Computed values

We ran r²SCAN on CoNi3Cu2 (P3m1) and found that its lattice parameter a is 2.474 Å, its cell parameter along the c axis is 12.24 Å, its crystal density is 9.267 g/cc and its average distance from each atom to its closest neighbor is 2.466 Å.

As measured, B11Ba4FO20 (Cmc21) has a = 18.811, b = 10.715, c = 8.603 Å (296 K, diffraction, on the paper's own axes). When B11Ba4FO20 (No. 36) is calculated with PBE, the lattice parameter a is 19.071 Å, the unit-cell parameter b is 10.870 Å and the cell parameter along the c axis is 8.745 Å.

When PbSnTe3Zn (No. 107) is calculated with r²SCAN, the lattice parameter a is 4.488 Å, the cell parameter along the c axis is 18.38 Å, the crystal density is 6.943 g/cc and the average distance from each atom to its closest neighbor is 2.857 Å.

We ran r²SCAN on In substituting for Al (site 6 of 10) in AgAl5 (P3m1) (1 in 40) and found that its lattice parameter a is 2.867 Å and its relative change in volume per atom is 1.253 %.

We ran r²SCAN on a substitutional As impurity at the Te site in Hg3Se2Te (No. 9) (1 in 6) and found that its lattice parameter a is 7.661 Å, its unit-cell parameter b is 13.35 Å, its cell parameter along the c axis is 7.700 Å, its average bond length at the dopant site (4 nearest neighbors) is 2.565 Å and its relative change in volume per atom is -1.441 %.

When a substitutional Co impurity at the Cu site in Al3Cu2 (No. 164) (1 in 12) is calculated with r²SCAN, the lattice parameter a is 4.104 Å, the cell parameter along the c axis is 4.936 Å, the average bond length at the dopant site (11 nearest neighbors) is 2.546 Å and the relative change in volume per atom is -0.903 %.

As measured, V2Zr (Fd-3m) has a = 7.439 Å (C15). When MgCu2-type V2Zr is calculated with SCAN, the lattice parameter a is 7.395 Å.

In experiments on LuB2 (P6/mmm), a = 3.244 Å (AlB2 type). We ran HSE06+D3 on AlB2-type lutetium diboride (No. 191) and found that its lattice parameter a is 3.202 Å and its cell parameter along the c axis is 3.662 Å.

We ran HSE06 on BrHOSr (No. 12) and found that its lattice parameter a is 11.21 Å, its unit-cell parameter b is 4.300 Å, its cell parameter along the c axis is 7.368 Å, its crystal density is 3.619 g/cc, its average distance from each atom to its closest neighbor is 1.834 Å and its conventional unit cell angle β is 107.6 °.

We ran r2SCAN+D3(BJ) on PtS6SnTi (No. 146) and found that its lattice parameter a is 6.125 Å, its cell parameter along the c axis is 17.27 Å, its crystal density is 4.918 g/cc, its average distance from each atom to its closest neighbor is 2.411 Å, its shortest bond length from S to its first coordination sphere is 2.391 Å and its first-shell S bond distance (max.) is 2.580 Å.

When InMn (No. 191) (+1% uniaxial strain along [11-20]) is calculated with r²SCAN, the lattice parameter a is 5.610 Å, the cell parameter along the c axis is 4.690 Å, the crystal density is 6.574 g/cc, the average distance from each atom to its closest neighbor is 2.821 Å, the shortest bond length from In to its first coordination sphere is 2.805 Å and the first-shell In bond distance (max.) is 3.252 Å.

When Cd2Sn3O8 (C2/m) (at 3 GPa) is calculated with r²SCAN, the lattice parameter a is 10.87 Å, the unit-cell parameter b is 6.282 Å, the cell parameter along the c axis is 5.331 Å, the crystal density is 6.841 g/cc, the average distance from each atom to its closest neighbor is 2.074 Å and the shortest bond length from Cd to its first coordination sphere is 2.198 Å.

We ran r²SCAN on Sn2SiGe2 (R3m) and found that its lattice parameter a is 4.231 Å, its cell parameter along the c axis is 52.23 Å, its crystal density is 5.054 g/cc, its average distance from each atom to its closest neighbor is 2.541 Å, its shortest bond length from Sn to its first coordination sphere is 2.585 Å and its first-shell Sn bond distance (max.) is 2.814 Å.

We ran rVV10 on titanite (calcium titanium silicate) (No. 15) and found that its lattice parameter a is 6.621 Å, its unit-cell parameter b is 8.785 Å, its cell parameter along the c axis is 7.094 Å and its lattice angle β is 113.80 °.

We ran r²SCAN on As2AuIn3Te2 (No. 115) and found that its lattice parameter a is 4.423 Å, its cell parameter along the c axis is 12.64 Å, its crystal density is 6.355 g/cc, its average distance from each atom to its closest neighbor is 2.686 Å, its shortest bond length from As to its first coordination sphere is 2.662 Å and its first-shell As bond distance (max.) is 2.668 Å.

As measured, unstrained PdSnZr (AgAsMg type, F-43m) has a = 6.321 Å (powder) and a density of 8.32 g/cm³ (powder, X-ray density). We ran r²SCAN on half-Heusler PdSnZr (-1% biaxial strain in the (111) plane) and found that its lattice parameter a is 6.336 Å, its crystal density is 8.265 g/cc, its average distance from each atom to its closest neighbor is 2.736 Å, its shortest bond length from Zr to its first coordination sphere is 2.735 Å, its first-shell Zr bond distance (max.) is 2.769 Å and its ε_⊥ (normal to the (111) plane) is 0.762 %.

When PbGeSi (P-3m1) (+1.2% biaxial strain in the (0001) plane) is calculated with r²SCAN, the lattice parameter a is 3.836 Å, the cell parameter along the c axis is 12.55 Å, the crystal density is 6.395 g/cc, the average distance from each atom to its closest neighbor is 2.517 Å, the shortest bond length from Pb to its first coordination sphere is 2.827 Å and the first-shell Pb bond distance (max.) is 2.827 Å.

We ran PBEsol on FeV4 (No. 87) (at 6 GPa) and found that its lattice parameter a is 6.432 Å, its cell parameter along the c axis is 2.869 Å, its crystal density is 7.264 g/cc, its average distance from each atom to its closest neighbor is 2.472 Å and its V-site bond length averaged over the 12 nearest neighbours is 2.615 Å.

When C16H11BrO (No. 14) (at 1 GPa) is calculated with HSE06+D3, the lattice parameter a is 8.943 Å, the unit-cell parameter b is 7.937 Å, the cell parameter along the c axis is 17.19 Å, the crystal density is 1.743 g/cc, the average distance from each atom to its closest neighbor is 1.175 Å and the shortest bond length from H to its first coordination sphere is 1.080 Å.

We ran r²SCAN on Pb8S3Se4Te (P4/mmm) and found that its lattice parameter a is 4.356 Å, its cell parameter along the c axis is 24.61 Å, its crystal density is 7.814 g/cc and its average distance from each atom to its closest neighbor is 3.026 Å.

We ran r²SCAN on Ca4Mn3Zn (No. 25) and found that its lattice parameter a is 4.074 Å, its unit-cell parameter b is 4.601 Å, its cell parameter along the c axis is 11.82 Å, its crystal density is 2.926 g/cc, its average distance from each atom to its closest neighbor is 2.951 Å and its shortest bond length from Zn to its first coordination sphere is 2.666 Å.

In experiments on GeLiPd2 (Fm-3m), a = 6.01 Å (Heusler (L2_1A type), X-ray diffraction). We ran revPBE+D3 on Heusler GeLiPd2 (No. 225) and found that its lattice parameter a is 5.935 Å.

We ran r2SCAN+D3(BJ) on C18H10Te4 (No. 2) (remark: doubtful: two programs disagree under rVV10) and found that its lattice parameter a is 7.028 Å.

We ran PBEsol on CsTlCu2Br4 (I222) and found that its lattice parameter a is 7.681 Å, its unit-cell parameter b is 8.302 Å, its cell parameter along the c axis is 8.348 Å, its crystal density is 4.891 g/cc and its average distance from each atom to its closest neighbor is 2.524 Å.